Crystal & Symmetry & Functional & Remark & ΔHf [eV per atom] & measured \\
\hline
F₆ScV & Fm3̄m & rSCAN & doubtful: it includes the strain energy of another functional's geometry & -3.72 & - \\
Al₄AsB₂N₄P & Cm & r2SCAN+D3(BJ)-ATM & - & -0.90 & - \\
Be₂ReTa₂ & P4/mbm & r2SCAN & - & -0.45 & - \\
Hf₅N₈O₄Zr₃ & Imm2 & HSE06 & - & -2.29 & - \\
CuO₂Y & P6̄m2 & r2SCAN+U & - & -2.46 & - \\
Al₄CoLa & Pmma & r2SCAN & - & -0.50 & - \\
Ga₃Nb₁₂Ni & Pmmm & r2SCAN & - & -0.19 & - \\
ZrIr2SiGe & I4mm & r2SCAN & - & -0.79 & - \\
C₃HfNbTa₂ & R3m & MS0 & doubtful: it includes the strain energy of another functional's geometry & -0.54 & - \\
F₉K₃Mn₂Zn & P3̄m1 & r2SCAN+U & - & -2.97 & - \\
AlGaTe₃ & R32 & r2SCAN & - & -0.29 & - \\
Li3Tl3MnCl8 & R-3m & r2SCAN+U+rVV10 & - & -1.58 & - \\
Br₅MnNp & C2/c & r2SCAN+U & - & -1.58 & - \\
TaWN2 & Cmc21 & BEEF-vdW & - & -0.54 & - \\
AlSiTe₃ & P3̄1m & r2SCAN+rVV10 & - & -0.33 & - \\
HfNiPdZn & F4̄3m & r2SCAN & - & -0.51 & - \\
ordered W₀.₄Mo₀.₆C & P6̄m2 & OFR2 & doubtful: it includes the strain energy of another functional's geometry & -0.26 & - \\
SbSeY₂ & Pmmn & r2SCAN+rVV10 & - & -1.73 & - \\
Ge₂O₆Zr & P3̄1m & HSE06 & - & -2.31 & - \\
Al₆Ga₂P₆S₃ & Cmc2₁ & r2SCANh & - & -0.84 & - \\
AsGaPt₅ & P4/mmm & PBEsol & - & -0.36 & - \\
Li3AsO4 & I-42m & r2SCAN+D3(BJ) & doubtful: it includes the strain energy of another functional's geometry & -2.11 & Li3AsO4 (Pmn21): formation enthalpy = -1702 kJ/mol, or -2.205 eV/atom (298 K, Barin's thermochemical tables) \\
Co₃Fe₅NiPt & P4mm & LDA & doubtful: it includes the strain energy of another functional's geometry & 0.02 & - \\
Hg₃STe₃Zn & R3m & MS0 & doubtful: it includes the strain energy of another functional's geometry & -0.27 & - \\